r²SCAN+rVV10 gives AuScSi (P-6m2, No. 187) a density of 8.54 g/cc, an atomisation energy per atom of 5.09 eV/atom and a density of states at the Fermi level of 0.12 per eV per atom.
GW (G0W0 from PBE) predicts that WMoTe4 (Cm) (at 2 GPa) has a calculated VBM–CBM gap of 0.9 eV.
GGA-PBE predicts that a Ti2HfC3(10-10) slab (P-3m1, No. 164) (10.9 Å thick layer) has a mean distance to the closest neighbouring atom of 2.109 angstrom, a z_max − z_min of the slab's atomic positions of 9.699 angstrom and a shortest nearest-neighbor distance of 1.989 angstrom.
r²SCAN gives hexagonal close-packed osmium a density of states N(E) averaged over approximately EF ± 0.2 eV of 0.553 states/eV per atom and an average band velocity magnitude at EF of 8.214 10⁵ m/s.
HSE gives ZnK2Te2 (I4/mmm, No. 139) a calculated smallest direct gap of 2.71 eV. Experiment gives ZnK2Te2 (Ibam) a band gap of 3.0 eV (powder, optical).
GGA-PBEsol gives Al5TaTi2 (P4/mmm, No. 123) a room-temperature resistivity of 21 μΩ·cm.
r²SCAN predicts that ScAu2Al (Fm-3m) has a volume of 18 Å3/atom.
PET-OMat-S (machine-learned potential) gives rock-salt niobium carbide (Fm-3m, No. 225) ((001) biaxial strain, ε∥ = -2.4%, ε⊥ = 0) a lowest ω_opt(Γ) (< 0 if imaginary) of 483.8 cm⁻¹.
r²SCAN gives uranium trioxide (UO3) (P4/mbm, No. 127) a net magnetic moment μ of 0.0 μB/atom.
PET-MAD-S 1.6 (machine-learned potential) predicts that AuCu3-type In3Y (+1% (001) biaxial strain) has a strain energy per atom of 1.222 meV per atom and an average in-plane normal stress (+ tensile, − compressive) of 0.792 GPa.
HSE predicts that Be2Y2O5 (C2/c, No. 15) has a calculated smallest direct gap of 6.00 eV.
PET-OMAD-S (machine-learned potential) gives ordered Ga0.2Al0.8Sb (Imm2, No. 44) ((010) biaxial strain, ε∥ = -2.25%, ε⊥ = 0) a strain energy per atom of 11.70 meV per atom and an average in-plane normal stress (+ tensile, − compressive) of -3.011 GPa.
r²SCAN gives Li4CoO4 (P-1) a volume of 10 Å3/atom.
r²SCAN gives RbLiHfF6 (F-43m) an occupied Rb p-band center of -6.19 eV and an energy gap from the top of the Rb p band up to the bottom of the F p band of 2.81 eV.
DFT-LDA predicts that CuAu I (remark: doubtful: it includes the strain energy of another functional's geometry) has a ΔEf of -0.1 eV/atom. Measurements on it find a formation enthalpy of -18 kJ/mol (at 320 K, by liquid tin solution calorimetry).
r²SCAN predicts that NbCoPt2 (I4/mmm) (remark: the magnetic order is undecided) has a largest atomic magnetic moment of 1.79 Bohr magnetons, a magnetic polarization J of 0.00 T, a magnitude of the spin polarization at the Fermi level of 0.0 % and an energy of the lowest non-ferromagnetic order relative to the ferromagnetic state of 0.0 meV per magnetic atom.
rev-vdW-DF2 gives silicon diiodide (SiI2) (P-1, No. 2) a density of 4.17 g/cc and an E_compound − E_competing phases of 210 meV per atom.
CHGNet 0.3.0 (machine-learned potential) predicts that 2H-zinc sulfide (-3% (0001) biaxial strain) has a strain energy per atom of 14.25 meV per atom and an average in-plane normal stress (+ tensile, − compressive) of -4.110 GPa.
rev-vdW-DF2 gives lead fluoroiodide (PbIF) (P4/nmm, No. 129) a volume of 27 Å3/atom. In the lab, it shows a volume of 26.33 Å³/atom (293 K, diffraction).
GGA-PBEsol predicts that TiNbC2 (P4/mmm) has a resistivity–mean free path product in the basal plane of 9.611 10⁻¹⁶ Ω m² and a ρ0λ along c of 9.316 10⁻¹⁶ Ω m².
GFN1-xTB (tight binding) predicts that α-tin (Fd-3m, No. 227) (under an applied pressure of 6 GPa) has a volume of 32 Å3/atom. Experimentally, Sn (Fd-3m) at ambient pressure has a volume of 34.19 Å³/atom (diffraction).
r²SCAN predicts that CdPt (P4/mmm, No. 123) has a ΔEf of -0.4 eV/atom.
r²SCAN+rVV10 gives Pd3Se5Cl (P-1, No. 2) a density of 6.29 g/cc, an E_compound − E_competing phases of 27 meV per atom and an atomisation energy per atom of 3.50 eV/atom.
r²SCAN predicts that fcc vanadium dihydride has a density of 4.79 g/cc, an atomisation energy per atom of 3.35 eV/atom and a density of states at the Fermi level of 0.44 per eV per atom. In experiments on it, the density is 4.55 g/cm³ and the cohesive energy is 3.42 eV per atom.